First-principles data

crystal	space group	system	theory	remark	result	experimental value
AgLi intermetallic	I4₁/amd	constrained to the AgAl lattice	PET-OMAD-S (machine-learned potential)	-	min. optical phonon freq. at Γ (imag. as negative) 105.3 1/cm	-
CuZnP	F-43m	-	r2SCAN	-	min. optical phonon freq. at Γ (imag. as negative) 112.6 1/cm	-
Ga3PAs2	Imm2	-2.25% uniaxial strain along [001]	PBE	-	min. optical phonon freq. at Γ (imag. as negative) 77.09 1/cm	-
HfPdPb intermetallic	F-43m	-	LDA	-	min. optical phonon freq. at Γ (imag. as negative) 131.6 1/cm	-
potassium sodium antimonide KNa₂Sb	Fm-3m	-	PBEsol	-	min. optical phonon freq. at Γ (imag. as negative) 91.46 1/cm; average lattice thermal conductivity at 300 K 1.156 W/m-K; directionally averaged lattice thermal conductivity at 300 K without isotope scattering 1.157 W/m-K	-
ZnGeN2	R3m	+1.6% biaxial strain in the (0001) plane, other dimensions held	PET-MAD-S 1.6 (machine-learned potential)	-	min. optical phonon freq. at Γ (imag. as negative) 133.5 1/cm	-
C1 N2 V1 Zr2	P3m1	-	PBEsol	-	min. optical phonon freq. at Γ (imag. as negative) 140.7 1/cm	-
RuRh intermetallic	P-3m1	-	PBEsol	-	min. optical phonon freq. at Γ (imag. as negative) 116.5 1/cm; phonon-limited in-plane resistivity ρab at 300 K 7.822 μΩ·cm; phonon contribution to the c-axis resistivity at 300 K 11.60 μΩ·cm; λ 0.445; electron MFP at 300 K 6.731 nm	-
TiNi2Zr	Fm-3m	on the lattice of TiNi2Al	r2SCAN	-	min. optical phonon freq. at Γ (imag. as negative) 115.0 1/cm	-
AgCuAl₂ intermetallic	Fm-3m	-	PBEsol	-	min. optical phonon freq. at Γ (imag. as negative) 93.83 1/cm	-
RuAg intermetallic	R-3m	-	r2SCAN	-	min. optical phonon freq. at Γ (imag. as negative) 100.9 1/cm	-
scandium aluminum nitride Sc₂AlN₃	I4/mmm	-	PBEsol	-	min. optical phonon freq. at Γ (imag. as negative) 133.1 1/cm	-
ordered Sc₀.₅Ga₀.₅N	P3m1	-	PBEsol	-	min. optical phonon freq. at Γ (imag. as negative) 145.8 1/cm; average lattice thermal conductivity at 300 K 48.91 W/m-K; κ_lat ⊥ c at 300 K 53.98 W/m-K; directionally averaged lattice thermal conductivity at 300 K without isotope scattering 50.41 W/m-K	-
rhombohedral BaTiO₃	R3m	uniaxially strained by +1.5% along [0001]	PBEsol	-	min. optical phonon freq. at Γ (imag. as negative) 156.8 1/cm; average lattice thermal conductivity at 300 K 5.612 W/m-K; κ_lat ⊥ c at 300 K 5.994 W/m-K; directionally averaged lattice thermal conductivity at 300 K without isotope scattering 5.633 W/m-K	unstrained BaTiO3 (P4mm): thermal conductivity 6.2 W/(m K) (300 K), thermal conductivity 3.9 W/(m K) (single crystal, in the basal plane, 295 K, frequency-domain thermoreflectance)
Mo3Ni	Pm-3m	-	PBEsol	-	min. optical phonon freq. at Γ (imag. as negative) 190.2 1/cm	-
HfSiC2	P-4m2	-	PET-MAD-S 1.6 (machine-learned potential)	-	min. optical phonon freq. at Γ (imag. as negative) 247.5 1/cm	-
NiCoPd	P3m1	-	SevenNet-0 (machine-learned potential)	-	min. optical phonon freq. at Γ (imag. as negative) 73.32 1/cm	-
AlB2-type TaB₂	P6/mmm	-	MACE-MPA-0 (machine-learned potential)	-	min. optical phonon freq. at Γ (imag. as negative) 386.8 1/cm	-
B2 MgAg	Pm-3m	+4.5% biaxial strain in the (001) plane, other dimensions held	PBEsol	-	min. optical phonon freq. at Γ (imag. as negative) 171.5 1/cm; phonon-limited in-plane resistivity ρab at 300 K 5.344 μΩ·cm; phonon contribution to the c-axis resistivity at 300 K 5.334 μΩ·cm; λ 0.319; electron MFP at 300 K 18.70 nm	unstrained MgAg (Pm-3m): resistivity 4.873 μΩ cm
Br1 Fe1 Ni1 P1	-	free-standing 2D crystal	LDA	-	min. optical phonon freq. at Γ (imag. as negative) 88.13 1/cm	-
W2Al3	I4/mmm	-	PBEsol	-	min. optical phonon freq. at Γ (imag. as negative) 113.2 1/cm	-
ordered Ta₀.₅Nb₀.₅C	P4/mmm	-	PBE	-	min. optical phonon freq. at Γ (imag. as negative) 176.6 1/cm	-
hexagonal-diamond Ge	P63/mmc	-	PBEsol	-	min. optical phonon freq. at Γ (imag. as negative) 49.57 1/cm	-
NiCuAl2	P4/mmm	on the lattice of RuCuAl2	PBEsol	doubtful: differences from other cells or methods may come from unequal k-meshes, smearings or other settings	min. optical phonon freq. at Γ (imag. as negative) 87.22 1/cm	-
PtHg₂ intermetallic	P4/mmm	-	LDA	-	min. optical phonon freq. at Γ (imag. as negative) 51.44 1/cm	-
defect chalcopyrite HgAl₂Te₄	-	-	PBEsol	-	min. optical phonon freq. at Γ (imag. as negative) 41.98 1/cm; average lattice thermal conductivity at 300 K 1.816 W/m-K; κ_lat ⊥ c at 300 K 1.871 W/m-K; c-axis κ_lat at 300 K 1.704 W/m-K; directionally averaged lattice thermal conductivity at 300 K without isotope scattering 1.831 W/m-K	-
RuCuAl4	I422	-	SevenNet-l3i5 (machine-learned potential)	-	min. optical phonon freq. at Γ (imag. as negative) 108.8 1/cm	-
hcp Re	-	+1.2% (0001) biaxial strain	PET-MAD-S 1.6 (machine-learned potential)	-	min. optical phonon freq. at Γ (imag. as negative) 109.9 1/cm	-
C2 K2 O6 Sr1	R-3m	-	PBEsol	-	min. optical phonon freq. at Γ (imag. as negative) 63.12 1/cm; mean electronic dielectric constant ε∞ 2.549; n∞ (orientational average) 1.597; signed birefringence (nε − nω) -0.163	-
SbAl3As4	P-43m	-	PET-MAD-S 1.6 (machine-learned potential)	-	min. optical phonon freq. at Γ (imag. as negative) 29.47 1/cm	-
CuPt-ordered Ga₀.₅Al₀.₅As	-	uniaxially strained by -1.5% along [0001]	PBEsol	-	min. optical phonon freq. at Γ (imag. as negative) 60.62 1/cm	-
YPS4	I-4	-	PET-MAD-S 1.6 (machine-learned potential)	-	min. optical phonon freq. at Γ (imag. as negative) 60.38 1/cm	-